First-principles data

compound  space group  case  functional  remark  magnetic moment [μB/atom]  experiment
Sr3Co2O6  I4/mmm  -  r2SCAN+rVV10  -  0.58  Sr3Co2O6 (R-3c): saturation moment per atom 0.4091 μB (powder, in a saturating field, SQUID magnetometry)
Al2Si2O7  C2/c  -  DFT (r2SCAN)  -  0.00  -
K2O7PuTa2  #139  -  DFT (r2SCAN)  -  0.00  -
BaBiO6Rh  #163  -  DFT (PBEsol)  -  0.22  -
CeAu2Si2  I4/mmm  -  DFT (r2SCAN)  -  0.20  -
Cd21PtSe22  P-1  -  hybrid DFT (HSE06)  -  0.00  -
F6InMnSc  #149  -  r2SCAN+U  -  0.56  -
Mg2ScSbO6  R3  -  DFT (r2SCAN)  -  0.00  -
Mn2Se6Ta  #12  -  r2SCAN+U  the magnetic order is undecided  0.78  -
Hg2S3Zn  #9  -  hybrid DFT (HSE06)  -  0.00  -
SrLaFeO4  I4mm  -  r2SCAN+U  -  0.00  -
L12 AuCu3  -  -  DFT (r2SCAN)  -  0.00  -
Co8Nb8O48SnSr15  #5  -  r2SCAN+U  -  0.00  -
CoGa2O4  Imma  -  HSEsol  in its own antiferromagnetic order  0.00  -
CdIn3Sr2  #156  -  r2SCAN+rVV10  -  0.00  -
BaEuIr2Ge6  Amm2  -  DFT (PBEsol)  -  0.67  -
CeMn2O6Sn  #146  -  r2SCAN+U  -  0.00  -
Bi3Fe2La7  #65  -  r2SCAN+rVV10  -  0.00  -
HfO4Zr  #14  -  r2SCAN+rVV10  -  0.00  -
CaMo  P4/nmm  -  DFT (r2SCAN)  -  0.03  -
Al2Sc5Sn  #140  -  DFT (r2SCAN)  -  0.00  -
MnPtSSe3  #6  120° spin-spiral state  optB86b-vdW  -  0.00  -
Cu2SiS3  Cmc21  -  HSE06+D3  -  0.00  -
Fe2LiTe4Y  #10  -  DFT (r2SCAN)  -  0.00  -
zinc-blende MnS  -  -  revTPSS  in its own antiferromagnetic order  0.00  -
CuGd2Ir2  #71  -  DFT (r2SCAN)  -  2.88  -
Fe2Pt5Zn  #139  ferromagnetic (100) sheets with alternating magnetization  DFT (PBEsol)  -  0.00  -
K3CePa2Te6  C2/m  -  r2SCAN+rVV10  -  0.42  -
Ni6Pd  R-3  -  DFT (r2SCAN)  -  0.70  -
Cl8Co2SnTl  #148  -  r2SCAN+U+rVV10  -  0.00  -
BaO6  #15  -  DFT (r2SCAN)  -  0.57  -
Mg2Sc2Co  I4/mmm  -  SOGGA11  -  0.13  -